Simulation summary

Crystal & Space group & System & experimental value & Functional & Remark & Result \\
\hline
rhombohedral Pb2PoSe & R-3m, #166 & - & - & PBEsol, harmonic & - & upper bound over lower bound of the lowest phononic bandgap from DFT-PBEsol (taken as 1 without a gap) 1; zero-point vibrational energy calculated with PBEsol 12.8 meV/atom; vibrational contribution to the entropy at T = 298 K from DFT-PBEsol 217.6 J/(mol K); harmonic lattice specific heat at 298 K computed with the PBEsol functional 98.8 J/(mol K) \\
bcc barium (Ba) & - & - & linear thermal expansion coefficient 19.5 10⁻⁶/K (298 K), Grüneisen parameter 0.9 (bcc), heat capacity 28.1 J/(mol K) (298 K), standard entropy 62.8 J/(mol K) (bcc, 298 K) & PET-OMAD-S (machine-learned potential) & - & directionally averaged linear coefficient of thermal expansion (CTE) at room temperature 36.79 ×10⁻⁶ K⁻¹; average Grüneisen parameter at room temperature 1.072; Cp at room temperature 25.69 J/(mol K); entropy at 298.15 K 63.05 J/(mol K) \\
fluorite-type barium fluoride (BaF2) & - & - & Grüneisen parameter 1.8 (298 K), heat capacity 71.1 J/(mol K) (300.7 K), standard entropy 96.4 J/(mol K) (298 K) & GGA-PBEsol & - & directionally averaged linear coefficient of thermal expansion (CTE) at room temperature 18.00 ×10⁻⁶ K⁻¹; average Grüneisen parameter at room temperature 1.682; Cp at room temperature 71.64 J/(mol K); entropy at 298.15 K 95.40 J/(mol K) \\
KLiSe & P4/nmm & - & - & GGA-PBEsol & - & lowest optical phonon frequency at Γ (imaginary shown as negative) 91.33 cm^-1; directionally averaged linear coefficient of thermal expansion (CTE) at room temperature 27.97 ×10⁻⁶ K⁻¹; linear thermal expansion coefficient perpendicular to the c axis at room temperature 29.21 ×10⁻⁶ K⁻¹; linear thermal expansion coefficient parallel to the c axis at room temperature 25.50 ×10⁻⁶ K⁻¹; average Grüneisen parameter at room temperature 1.364; Cp at room temperature 71.70 J/(mol K) \\
hexagonal hafnium diboride (HfB2) & - & at p = 5 GPa & HfB2 (P6/mmm) at ambient pressure: standard entropy 10.2 cal/(mol K) (298 K) & PET-OMAD-S (machine-learned potential) & - & entropy at 298.15 K 44.64 J/(mol K) \\
hexagonal barium oxide (BaO) & P63/mmc, #194 & - & BaO (B1, Fm-3m): linear thermal expansion coefficient 17.8 10⁻⁶/K (293 to 1148 K); BaO (Fm-3m): linear thermal expansion coefficient 17.8 10⁻⁶/K (mean), heat capacity 11.34 cal/(mol K) (298 K); BaO (NaCl type, Fm-3m): linear thermal expansion coefficient 12.8 10⁻⁶/K (mean coefficient on heating, labelled alpha-1000); BaO (rock salt, Fm-3m): Grüneisen parameter 1.555 (280 K) & GGA-PBEsol & - & lowest optical phonon frequency at Γ (imaginary shown as negative) 75.40 cm^-1; directionally averaged linear coefficient of thermal expansion (CTE) at room temperature 9.619 ×10⁻⁶ K⁻¹; linear thermal expansion coefficient perpendicular to the c axis at room temperature 5.339 ×10⁻⁶ K⁻¹; linear thermal expansion coefficient parallel to the c axis at room temperature 18.18 ×10⁻⁶ K⁻¹; average Grüneisen parameter at room temperature 1.135; Cp at room temperature 46.80 J/(mol K) \\
Hf2TiB6 & R-3m & - & - & GGA-PBEsol & - & directionally averaged linear coefficient of thermal expansion (CTE) at room temperature 4.714 ×10⁻⁶ K⁻¹; average Grüneisen parameter at room temperature 1.338; Cp at room temperature 141.39 J/(mol K); entropy at 298.15 K 110.97 J/(mol K) \\
rock-salt lead telluride (PbTe) & Fm-3m, #225 & - & linear thermal expansion coefficient 19.8 10⁻⁶/K (300 K), Grüneisen parameter 2.03 (rocksalt, X-ray diffraction), heat capacity 12.082 cal/(mol K) (298 K), standard entropy 110 J/(mol K) (altaite, 298.15 K) & GGA-PBEsol & - & directionally averaged linear coefficient of thermal expansion (CTE) at room temperature 18.20 ×10⁻⁶ K⁻¹; average Grüneisen parameter at room temperature 1.999; Cp at room temperature 50.98 J/(mol K); entropy at 298.15 K 108.56 J/(mol K) \\
orthorhombic Gd3B2N4 & Immm, #71 & - & - & PBEsol, quasi-harmonic to first order, at constant pressure, with the electrons' part, if any & - & molar heat capacity Cp at room temperature using the PBEsol functional 162.0 J/(mol K) \\
LiCoO2 & Fd-3m & - & LiCoO2 (R-3m): heat capacity 71.56 J/(mol K) (298.15 K, adiabatic calorimetry) & r2SCAN+U, quasi-harmonic to first order, at constant pressure, with the electrons' part, if any & - & constant-pressure heat capacity Cp at room temperature calculated with r2SCAN+U 70.8 J/(mol K) \\
rhombohedral HgIn3Sb3Te & R3m, #160 & - & - & PET-OMAD, quasi-harmonic to first order, at constant pressure, on a structure that the potential relaxed and DFT didn't & - & molar heat capacity Cp at room temperature using a machine-learning force field 195.2 J/(mol K) \\
hexagonal LaPt5 & P6/mmm, #191 & element: La & - & PET-MAD, harmonic (on a structure that the potential relaxed and DFT didn't) & - & MLIP ratio of the top to the bottom of the first phonon gap (1 if gapless) 1; ZPE (MLIP) 19.9 meV/atom; vibrational entropy at 298 K from a machine-learning potential 267.6 J/(mol K); harmonic heat capacity at 298 K by a learned potential 145.8 J/(mol K); La phonon band center (MLIP) 93 cm^-1; one-dimensional root-mean-square displacement of lanthanum at 298 K (MLIP) 0.094 Å \\
BeTe & F-43m & at 4 GPa & BeTe (zinc blende, F-43m) at ambient pressure: linear thermal expansion coefficient 7.66 10⁻⁶/K (300 K) & GGA-PBEsol & - & directionally averaged linear coefficient of thermal expansion (CTE) at room temperature 5.316 ×10⁻⁶ K⁻¹; average Grüneisen parameter at room temperature 0.761; Cp at room temperature 40.04 J/(mol K); entropy at 298.15 K 50.94 J/(mol K) \\
orthorhombic zinc antimony nitride (Zn2SbN3) & Imm2, #44 & element: Sb & - & a learned potential, harmonic, at constant volume, on a structure that the potential relaxed and DFT didn't & - & harmonic heat capacity at 298 K by a learned potential 111.6 J/(mol K) \\
cubic FeBe3 & Pm-3m, #221 & - & - & r2SCAN, harmonic & - & r2SCAN first phonon gap ω_top/ω_bottom (no gap = 1) 1.39; ZPVE (r²SCAN) 81.8 meV/atom; harmonic vibrational entropy at 298 K from r2SCAN 50.0 J/(mol K) \\
LiBeSb & P63mc & element: Sb & - & PBEsol, harmonic, at constant volume & - & harmonic lattice specific heat at 298 K computed with the PBEsol functional 63.6 J/(mol K) \\
hexagonal CsNi3Se4 & P6/mmm, #191 & double counting: fixed, kelvin: 600 & - & PBEsol+DMFT at 600 K with a fixed double counting & - & DMFT magnetic-ion character of the band-edge states (lesser of the two edge values, 0 if there is no gap or a broad band defines it) 0.0 %; electronic heat capacity coefficient by DMFT 14.4 mJ/(mol K²) \\
cubic Laves phase HoAl2 & - & element: Al & - & r2SCAN, harmonic, at constant volume & - & CV(298 K) from r2SCAN harmonic phonons 68.4 J/(mol K) \\
trigonal Sc2Ti2B5C & P-3m1, #164 & - & - & PBEsol, quasi-harmonic to first order, at constant pressure, with the electrons' part, if any & - & molar heat capacity Cp at room temperature using the PBEsol functional 162 J/(mol K) \\
delafossite copper gallium oxide (CuGaO2) & - & - & standard entropy 83.3 J/(mol K) (298 K) & GGA-PBEsol & - & lowest optical phonon frequency at Γ (imaginary shown as negative) 130.6 cm^-1; directionally averaged linear coefficient of thermal expansion (CTE) at room temperature 6.908 ×10⁻⁶ K⁻¹; linear thermal expansion coefficient perpendicular to the c axis at room temperature 9.290 ×10⁻⁶ K⁻¹; average Grüneisen parameter at room temperature 1.107; Cp at room temperature 78.20 J/(mol K); entropy at 298.15 K 83.20 J/(mol K) \\
rock-salt ZrB & Fm-3m & - & - & GGA-PBEsol & - & directionally averaged linear coefficient of thermal expansion (CTE) at room temperature 5.673 ×10⁻⁶ K⁻¹; average Grüneisen parameter at room temperature 1.214; Cp at room temperature 41.50 J/(mol K); entropy at 298.15 K 41.20 J/(mol K) \\
HfPdPb & F-43m & - & - & PET-OMAD-S (machine-learned potential) & - & lowest optical phonon frequency at Γ (imaginary shown as negative) 124.9 cm^-1; directionally averaged linear coefficient of thermal expansion (CTE) at room temperature 10.54 ×10⁻⁶ K⁻¹; average Grüneisen parameter at room temperature 1.969; Cp at room temperature 73.80 J/(mol K); entropy at 298.15 K 121.35 J/(mol K) \\
orthorhombic Y2Ir3Al9 & Cmcm, #63 & - & - & r2SCAN, quasi-harmonic to first order, at constant pressure, with the electrons' part, if any & - & CP (r²SCAN, T = 300 K) 316 J/(mol K) \\
trigonal CuScS2 & P3m1, #156 & - & - & r2SCAN, harmonic, at constant volume & - & CV(298 K) from r2SCAN harmonic phonons 90.4 J/(mol K) \\
K4OBr2 & I4/mmm & element: K & - & PBEsol, harmonic & - & upper bound over lower bound of the lowest phononic bandgap from DFT-PBEsol (taken as 1 without a gap) 1.19; zero-point vibrational energy calculated with PBEsol 21.3 meV/atom; vibrational contribution to the entropy at T = 298 K from DFT-PBEsol 325.5 J/(mol K); harmonic lattice specific heat at 298 K computed with the PBEsol functional 168.0 J/(mol K); average K vibrational frequency (PBEsol) 103 cm^-1 \\
rock-salt rubidium bromide (RbBr) & Fm-3m, #225 & - & linear thermal expansion coefficient 37.43 10⁻⁶/K (NaCl structure, 298 K, X-ray camera), Grüneisen parameter 1.47 (300 K), heat capacity 52.8 J/(mol K) (fcc, 298 K), standard entropy 110 J/(mol K) (298.15 K, evaluated compilation) & GGA-PBE & - & directionally averaged linear coefficient of thermal expansion (CTE) at room temperature 43.98 ×10⁻⁶ K⁻¹; average Grüneisen parameter at room temperature 1.651; Cp at room temperature 52.70 J/(mol K); entropy at 298.15 K 111.62 J/(mol K) \\
tetragonal niobium arsenide (NbAs) & I41md, #109 & at p = 5 GPa & NbAs (Weyl semimetal phase, I41md) at ambient pressure: heat capacity 46.08 J/(mol K) (single crystal, 300 K, thermal relaxation calorimetry) & GGA-PBEsol & - & lowest optical phonon frequency at Γ (imaginary shown as negative) 154.7 cm^-1; directionally averaged linear coefficient of thermal expansion (CTE) at room temperature 5.450 ×10⁻⁶ K⁻¹; average Grüneisen parameter at room temperature 1.435; Cp at room temperature 45.52 J/(mol K); entropy at 298.15 K 51.84 J/(mol K) \\
tetragonal YAu2 & I4/mmm, #139 & - & - & PET-OMAD-S (machine-learned potential) & - & entropy at 298.15 K 136.20 J/(mol K) \\
hexagonal CaCu5 & P6/mmm, #191 & - & - & GGA-PBEsol & - & lowest optical phonon frequency at Γ (imaginary shown as negative) 104.3 cm^-1; directionally averaged linear coefficient of thermal expansion (CTE) at room temperature 14.45 ×10⁻⁶ K⁻¹; average Grüneisen parameter at room temperature 1.660; Cp at room temperature 146.46 J/(mol K); entropy at 298.15 K 203.64 J/(mol K) \\
rutile zinc fluoride (ZnF2) & P42/mnm, #136 & - & linear thermal expansion coefficient 9.8 10⁻⁶/K, Grüneisen parameter 0.97, heat capacity 65.7 J/(mol K) (298.15 K, evaluated compilation), standard entropy 73.68 J/(mol K) (298 K) & GGA-PBEsol & - & lowest optical phonon frequency at Γ (imaginary shown as negative) 58.08 cm^-1; directionally averaged linear coefficient of thermal expansion (CTE) at room temperature 6.925 ×10⁻⁶ K⁻¹; average Grüneisen parameter at room temperature 0.738; Cp at room temperature 65.52 J/(mol K); entropy at 298.15 K 76.56 J/(mol K) \\
LiH & Fm-3m & - & linear thermal expansion coefficient 35.2 10⁻⁶/K (NaCl type, 293 K, true coefficient, dilatometry), heat capacity 27.78 J/(mol K) (295.5 K), standard entropy 20.01 J/(mol K) (298 K) & PET-OMAD-S (machine-learned potential) & doubtful & directionally averaged linear coefficient of thermal expansion (CTE) at room temperature 11.16 ×10⁻⁶ K⁻¹; average Grüneisen parameter at room temperature 0.449; Cp at room temperature 27.56 J/(mol K); entropy at 298.15 K 18.636 J/(mol K) \\
tetragonal BaHg2Pb2 & I4/mmm, #139 & element: Ba & - & PBEsol, harmonic & - & upper bound over lower bound of the lowest phononic bandgap from DFT-PBEsol (taken as 1 without a gap) 1.27; zero-point vibrational energy calculated with PBEsol 11.7 meV/atom; vibrational contribution to the entropy at T = 298 K from DFT-PBEsol 288.5 J/(mol K); average Ba vibrational frequency (PBEsol) 57 cm^-1; barium mean force constant ⟨F⟩ calculated with PBEsol 27 N/m; PBEsol rms displacement of Ba along one axis at 0 K 0.0481 Å \\